First-principles data

compound & space group & system & functional & remark & result & lab value \\
\hline
tetragonal Sr$_{2}$MnF$_{6}$ & P4$_{2}$/mnm & - & r2SCAN+U & - & pressure derivative of the band gap -41.6 meV/GPa; calculated band-gap deformation potential dE_g/d ln V 2.77 eV; logarithmic derivative of the magnetic moment with respect to volume 0.00; bulk modulus under hydrostatic loading 66.7 GPa & - \\
orthorhombic MgPdGa$_{2}$ & Cmcm & - & r²SCAN & - & mean Bader charge on magnesium atoms 1.60 e; mean Bader charge on palladium atoms -1.48 e; mean Bader charge on gallium atoms -0.06 e & - \\
amorphous Ta54Pb25Zr21 oxide & - & - & r2SCAN+rVV10 & a learned potential made the glass & minimum thermal conductivity at 300 K (Cahill-Pohl model) 0.66 W m-1 K-1; high-temperature limit of the Cahill-Pohl minimum thermal conductivity 0.70 W m-1 K-1; longitudinal acoustic (LA) sound velocity v$_{LA}$ 3.61 km/s; shear sound velocity 1.98 km/s & - \\
cubic WNi$_{3}$ & Pm$\bar{3}$n & - & EAM (force field) & - & mean atomic volume 12 Å³/atom & - \\
cubic Li$_{2}$S & - & - & r²SCAN & - & electron band mass 0.40 m_e & - \\
orthorhombic GaAl$_{4}$AsSb$_{4}$ & Imm2 & - & B3LYP & - & calculated band gap 1.7 eV & - \\
trigonal Cs$_{2}$MgNiCl$_{6}$ & P$\bar{3}$m1 & - & r2SCAN+U+rVV10 & - & ΔE$_{hull}$ 0.0 meV atom⁻¹; volumetric mass density 3.51 g cm⁻³ & - \\
tetragonal SrTiO$_{3}$ & - & La replacing Sr (LaSr), in the growth regime where the defect forms most readily & r2SCAN with HSE06 band edges & further charges may be stable; By its imaginary polar vibration the perfect crystal would distort at 0 K, and these numbers are for the undistorted form & E$_{form}$ (E$_{F}$ at midgap) -1.56 eV & - \\
orthorhombic Ca$_{2}$MgSbAs & Cmc2$_{1}$ & - & PET-OMat-S (machine-learned potential) & without LO-TO splitting & highest Γ-point phonon frequency 281 1/cm & - \\
cubic TaOsZnAl & F$\bar{4}$3m & temperature: 300 & r²SCAN & - & c-axis phonon thermal conductivity κ$_{ph}$ at T = 300 K (Boltzmann transport equation, r²SCAN meta-GGA) 5.67 W m-1 K-1 & - \\
tetragonal LaCoGa$_{3}$ & I4mm & - & r²SCAN & - & mean Bader atomic volume of lanthanum 22.0 Å³; mean Bader atomic volume of cobalt 16.3 Å³; mean Bader atomic volume of gallium 18.8 Å³ & - \\
SrCaMnS3 & Pnma & - & r2SCAN shifted to the HSE06 gap & - & n(0) 2.25; high-frequency dielectric constant 5.06; refractive index at 589 nm 2.36; long-wavelength birefringence 0.032; birefringence Δn at 589 nm 0.045; Abbe value 15 & - \\
orthorhombic ZrNiRuZn & Pmmm & - & r²SCAN & - & absorptive part of the interband relative permittivity at 0.5 eV 48; absorptive part of the interband relative permittivity at 0.75 eV 38; absorptive part of the interband relative permittivity at 1 eV 33; absorptive part of the interband relative permittivity at 1.25 eV 33; absorptive part of the interband relative permittivity at 1.5 eV 31; absorptive part of the interband relative permittivity at 2 eV 37 & - \\
tetragonal TiW$_{2}$ & I4/mmm & - & AM05 & - & DOS near E$_{F}$ (about ±0.2 eV) 0.944 states/eV per atom; mean magnitude of the group velocity on the Fermi surface 4.424 10⁵ m/s; total energy with respect to the P$\bar{3}$m1 structure 18.47 meV atom⁻¹ & - \\
layered perovskite Sr$_{2}$RuO$_{4}$ & I4/mmm & - & PBE+D3 & - & C$_{33}$ 244 GPa; C$_{44}$ 62.6 GPa; C$_{66}$ 58.6 GPa & C33 257.2 GPa (tetragonal layered perovskite, single crystal, 4 K, resonant ultrasound spectroscopy), C44 69.5 GPa (tetragonal layered perovskite, single crystal, 4 K, resonant ultrasound spectroscopy), C66 65.5 GPa (tetragonal layered perovskite, single crystal, 4 K, resonant ultrasound spectroscopy) \\
nickel diantimonide (010) [Pnnm]/AlGaN$_{2}$(010) [Pmc2$_{1}$] [wurtzite (10-10)] & - & - & r2SCAN+rVV10 & - & shortest distance across the interface 2.17 Å; interface dipole Δ 0.20 eV & - \\
C54-TiSi$_{2}$(010)/Si(001) interface with In substituted for Si & - & areal density 0.67 × 10¹⁴ cm⁻² & r²SCAN & the contact is strongly strained; the reference site may not be converged; an idealized interface; this method failed its lab check & segregation energy relative to bulk silicon -1.56 eV; difference in dopant formation energy, interface minus bulk C54-TiSi$_{2}$ -1.41 eV & - \\
orthorhombic Sr$_{2}$ScGaO$_{5}$ & - & - & r²SCAN & - & ΔE$_{hull}$ 0.0 meV atom⁻¹; cohesive energy E$_{c}$ 5.82 eV per atom; volumetric mass density 4.82 g cm⁻³ & - \\
monoclinic AuGaS$_{2}$ & Cc & S vacancy (VS), on the 4a site, fractional coordinates 0.26, 0.17, 0.77 & r2SCAN with HSE06 band edges & further charges may be stable & (0/-) acceptor level above the valence band 1.48 eV; (0/-) acceptor level below the conduction band 0.66 eV & - \\
monoclinic Sr$_{2}$AgRhO$_{6}$ & P2$_{1}$/c & - & HSE & - & calculated band gap 0.0 eV & - \\
hexagonal Ba$_{2}$RhTaO$_{6}$ & P6$_{3}$/mmc & at a temperature of 300 K & r²SCAN & - & ω at 50% κ$_{ph}$ accumulation 62 1/cm; ω at 90% κ$_{ph}$ accumulation 231 1/cm & - \\
rhombohedral ZnBeTe$_{2}$ & R3m & - & r2SCAN+rVV10 and r2SCAN & - & Fröhlich coupling constant α for electrons 0.359; stabilisation energy of the electron polaron 13 meV; conduction-band polaron mass 0.34 m_e; dimensionless Fröhlich hole–phonon coupling constant 0.387; h⁺ polaron binding energy 14 meV; polaron-renormalized hole effective mass 0.43 m_e & - \\
orthorhombic Zr$_{6}$ON$_{2}$ & Pnnm & - & r²SCAN & - & number of interstitial electrons per formula unit 0.20 & - \\
trigonal MgInAlF$_{6}$ & P312 & - & r²SCAN & - & temperature derivative of the conduction band minimum energy at 300 K without thermal expansion -0.72 meV/K; fixed-lattice zero-point renormalisation of the conduction band edge -246 meV; electron–phonon renormalisation of the conduction band minimum at 300 K with fixed lattice parameters -403 meV & - \\
Ir2CuGe & Fm-3m & - & r²SCAN & - & 5d-projected local density of states at the Fermi level per eV per iridium atom 0.38; 3d-projected local density of states at the Fermi level per eV per copper atom 0.17; 4s-projected local density of states at the Fermi level per eV per germanium atom 0.036; 4p-projected local density of states at the Fermi level per eV per germanium atom 0.085 & - \\
monoclinic Sn$_{3}$TaSe$_{6}$Te$_{2}$ & P2/m & - & r2SCAN+rVV10 & - & lowest ω$_{opt}$(Γ) (< 0 if imaginary) -109.3 1/cm & - \\
monoclinic Mg$_{2}$ZnIn$_{3}$ & Cm & - & r²SCAN & - & EFG V$_{zz}$ (Zn) 2.84 ×10²¹ V/m²; asymmetry parameter of the electric field gradient at Zn 0.33; magnitude of e²qQ/h at the Zn site 8.39 MHz; highest Zn NQR frequency 2.46 MHz & - \\
rhombohedral Ag$_{3}$SeO$_{3}$F$_{3}$ & R3 & - & r²SCAN & - & average Ag vibrational frequency ω$_{av}$ 80 1/cm; average Se vibrational frequency ω$_{av}$ 283 1/cm; average O vibrational frequency ω$_{av}$ 399 1/cm; average F vibrational frequency ω$_{av}$ 226 1/cm & - \\
orthorhombic Ba$_{2}$Si$_{5}$N$_{8}$ & Pmn2$_{1}$ & Al replacing Si (AlSi), 4b position, fractional coordinates 0.25, 0.66, 0.19 & HSE & - & (0/-) acceptor level above the valence band 0.80 eV; (0/-) acceptor level below the conduction band 3.33 eV & - \\
monoclinic Tl$_{2}$MnSb$_{2}$Se$_{6}$ & C2/m & - & r2SCAN+rVV10 & - & EFG V$_{zz}$ (Tl) -9.43 ×10²¹ V/m²; asymmetry parameter of the electric field gradient at Tl 0.34; EFG V$_{zz}$ (Mn) 0.38 ×10²¹ V/m²; asymmetry parameter of the electric field gradient at Mn 0.86; magnitude of e²qQ/h at the Mn site 3.05 MHz; highest Mn NQR frequency 0.826 MHz & - \\
triclinic CaY$_{3}$Ti$_{4}$O$_{12}$ & P1 & - & r2SCAN+U & - & elastic constant C$_{11}$ 290 GPa; elastic constant C$_{12}$ 150 GPa; elastic constant C$_{13}$ 108 GPa; elastic constant C$_{22}$ 300 GPa; elastic constant C$_{23}$ 129 GPa; elastic constant C$_{33}$ 280 GPa & - \\
tetragonal PdNi$_{2}$Zn & P4/mmm & - & GGA-PBEsol & - & ΔH$_{f}$ -0.2 eV per atom & - \\